DFT results

crystal; space group; system; theory; remark; result; lab value
Y₆NiIr; Pmc2₁; -; r²SCAN; -; "μ_0M_s 0.043 T; DOS spin polarization at E_F 15 %"; -
ZnVF₆; P1̄; -; r2SCAN+U; -; B_0 27 GPa; -
BaMgAg2In; I-4m2; -; r²SCAN; -; "barium electric field gradient (V_zz) 1.85 ×10²¹ V/m²; EFG asymmetry parameter η at the Ba site 0.00; magnitude of the Ba quadrupole coupling constant 10.5 MHz; highest Ba NQR frequency 5.27 MHz; magnesium electric field gradient (V_zz) 0.35 ×10²¹ V/m²; EFG asymmetry parameter η at the Mg site 0.00"; -
CaSiO₃; C2/c; ion: Bi3+; r2SCAN with spin-orbit coupling, ΔSCF scaled to measurement; -; E_abs(Bi³⁺, A band) 4.30 eV; -
Ca₄Au₃Si; Pmm2; -; r²SCAN; -; "real part of the dielectric function at 633 nm -2.0; imaginary part of the dielectric function at 633 nm 12"; -
Ca₂Pd₃P₄; I4/mmm; -; r²SCAN; -; "minimum Pd–P interatomic distance 2.39 Å; minimum Ca–P interatomic distance 3.03 Å; minimum Ca–Pd interatomic distance 3.15 Å"; -
NASICON-type Na₄Hf₂Ge₃O₁₂; -; -; r²SCAN; -; heat capacity per unit mass at constant volume and 298 K 0.476 kJ/(kg K); -
Ca₄Cu; Pm3̄m; -; WC; -; DOS near E_F (about ±0.2 eV) 1.004 states/eV per atom; -
AgScTe2; P-3m1; electrons; r2SCAN + SOC; The undoped crystal's own electrons and holes change the coefficient by 10 μV/K or more up to 10¹⁸ per cm³ at 300 K, up to 10²⁰ at 600 K and up to 10²⁰ at 900 K, and the second set's often at heavier doping and lower temperature too. Those values, of which some even have their sign reversed, hang on the gap, and on giving electrons and holes the same relaxation time. r2SCAN usually makes a gap too narrow. HSE06 gives these bands a gap of 0.52 eV; "Seebeck coefficient S at T = 600 K and doping concentration 1e+18 cm⁻³ 30 μV K⁻¹; Seebeck coefficient S at T = 600 K and doping concentration 1e+19 cm⁻³ -119 μV K⁻¹; Seebeck coefficient S at T = 600 K and doping concentration 1e+20 cm⁻³ -250 μV K⁻¹; Seebeck coefficient S at T = 600 K and doping concentration 1e+21 cm⁻³ -114 μV K⁻¹"; -
RbFeIrAs2; I-4m2; 193Ir Mössbauer spectrum; r²SCAN; -; Ir Mössbauer isomer shift with respect to iridium metal -0.20 mm/s; -
VFe₅Al₄; P4/mmm; -; r²SCAN; -; "real part of the dielectric function at 633 nm 5.7; imaginary part of the dielectric function at 633 nm 24"; -
CrBe₁₂; I4/mmm; -; r²SCAN; -; "wavenumber shift per unit pressure of the highest-lying mode 8.5 cm-1/GPa; mode Grüneisen parameter γ(ω_max) 1.14; lowest mode Grüneisen parameter γ_i, excluding modes below 50 cm-1 0.83; B_0 120 GPa"; -
Ba8InSn2; C2/m; -; r²SCAN; -; Fermi-level DOS including spin-orbit effects 0.32 per eV per atom; -
Hf₂GeO₆; I4₁/a; -; r²SCAN; -; "ρ 9.11 g/cm^3; energy above the lowest-energy combination of other phases 22 meV per atom; cohesion energy 6.87 eV per atom"; -
La₂Te₄O₁₁; C2/c; n-type conduction; r2SCAN + SOC; -; "maximum power factor divided by relaxation time at 300 K 7.7 ×10¹⁰ W/(m K² s); maximum power factor divided by relaxation time at 600 K 11 ×10¹⁰ W/(m K² s); maximum power factor divided by relaxation time at 900 K 13 ×10¹⁰ W/(m K² s)"; -
C₁₂H₁₄BrCuN₂; P1̄; -; r2SCAN+rVV10; -; "ratio of bulk modulus to shear modulus 2.73; P-wave velocity V_P 3.28 km s⁻¹; shear wave velocity 1.63 km s⁻¹; Debye velocity 1.82 km s⁻¹; T_D 254 K; minimum lattice thermal conductivity 0.80 W/m-K"; -
La6MgCo2; Immm; -; r²SCAN; -; "mean Bader charge on lanthanum atoms 0.60 e; mean Bader charge on magnesium atoms -0.32 e; mean Bader charge on cobalt atoms -1.64 e"; -
CdIn₂GeN₄; I4̄2m; -; HSE; -; "calculated direct band gap 1.15 eV; bandgap calculated with spin–orbit coupling (SOC) 1.16 eV"; -
ScHf₃Sn₂C₂; P3m1; -; r²SCAN; -; "bare intraband plasma frequency ħω_p 4.51 eV; minimum unscreened plasma energy over polarizations 2.82 eV; lowest-energy plasmon 17.01 eV; solar-weighted absorptance of an optically thick sample 46 %; light transmittance τ_v of a 10 nm layer 27 %; width of the photon-energy range with hyperbolic dispersion 0.00 eV"; -
Cu₂ScGaO₄; P3̄m1; O vacancy, site 2d at 1/3 2/3 0.42, in the growth that favours it most; r2SCAN with HSE06 band edges; further charges may be stable; "formation energy at the VBM for charge state +2 2.04 eV; formation energy at the VBM for charge state +1 2.52 eV; formation energy at the VBM for charge state 0 3.28 eV"; -
C₁₈H₁₃Br₃N₂O; P1̄; -; r2SCAN+rVV10; -; "hole effective mass along a direction 20° from [111̄] 12 m_0; hole effective mass along a direction 5° from [11̄1] 16 m_0; hole effective mass along a direction 7° from [011] 44 m_0"; -
YSc₄In₃N₈; P2/m; substitutional Lu impurity at the Sc site (site 2 of 2), 1 in 12; r2SCAN+SOC; -; substitution energy 0.18 eV; -
amorphous Al50Zr35Ba15 oxide; -; -; r2SCAN+rVV10; a learned potential made the glass; "mass density 4.461 g/cm^3; E 114.441 GPa; mean coordination of the cations 5.683; mean bond length ⟨d⟩ 2.171 Å; formation energy -3.406 eV per atom"; -
Ga₂ScAl₃N₄P₂; Cm; +1% biaxial strain in the (001) plane; GGA-PBEsol; -; V/N 14.5 Å3/atom; -
LaTlSTe; R3m; -; DD-RSH-CAM; -; calculated E_g 2.27 eV; -
BaPtO₃; P6₃mc; -; r²SCAN; -; "max. phonon frequency 629 cm-1; highest longitudinal-optic mode frequency at the Brillouin zone centre 629 cm-1; DOS-weighted average phonon frequency ω_av 319 cm-1; Debye characteristic temperature from the first moment of the phonon spectrum 611 K; width of the widest forbidden frequency range between phonon bands 33 cm-1; ZPE 59.3 meV per atom"; -
NiSi64; R-3m; -; r²SCAN; -; "ratio of bulk modulus to shear modulus 1.44; P-wave velocity V_P 8.88 km s⁻¹; shear wave velocity 5.33 km s⁻¹; Debye velocity 5.90 km s⁻¹; T_D 648 K; minimum lattice thermal conductivity 1.5 W/m-K"; -
C₂₄H₁₈Cu₂I₂N₄O₃; C2; -; r2SCAN+rVV10; -; "pressure coefficient of the band gap dE_g/dP -35.9 meV/GPa; calculated bandgap volume deformation potential α_V 0.62 eV; calculated hydrostatic deformation potential of the lowest direct gap (dE/d ln V) 0.62 eV; inverse volume compressibility 17.2 GPa"; -
LiAlO₂; R3m; -; MACE-MPA-0 (machine-learned potential); -; formation enthalpy -2.61 eV per atom; LiAlO2 (P41212): formation enthalpy -1190 kJ/mol, or -3.08 eV/atom (298 K, Kubaschewski's thermochemical tables)
cherepanovite (RhAs); -; -; r²SCAN; -; "max. phonon frequency 265 cm-1; DOS-weighted average phonon frequency ω_av 161 cm-1; Debye characteristic temperature from the first moment of the phonon spectrum 310 K; width of the widest forbidden frequency range between phonon bands 0 cm-1; ZPE 30.0 meV per atom; heat capacity per unit mass at constant volume and 298 K 0.265 kJ/(kg K)"; -
Ca3Ga4O9; Cmm2; holes; HSE06 + SOC; The holes are so heavy that they may hop rather than move in bands, which the calculation assumes; "Seebeck coefficient S at T = 600 K and doping concentration 1e+18 cm⁻³ 721 μV K⁻¹; Seebeck coefficient S at T = 600 K and doping concentration 1e+19 cm⁻³ 522 μV K⁻¹; Seebeck coefficient S at T = 600 K and doping concentration 1e+20 cm⁻³ 324 μV K⁻¹; Seebeck coefficient S at T = 600 K and doping concentration 1e+21 cm⁻³ 133 μV K⁻¹"; -
C₂₀H₁₈F₈I₂N₄O₂; P1̄; -; r2SCAN+rVV10 shifted to the HSE06 gap; -; "direct absorption onset at α = 1 μm⁻¹ 4.78 eV; calculated onset–gap separation (E_onset − E_gap) 0.04 eV; direct absorption onset at α = 10 μm⁻¹ 4.97 eV; direct optical absorption coefficient α at λ = 589 nm 0.00 per μm; ideal PCE at 0.5 μm absorber thickness (direct transitions only) 0.0 %"; -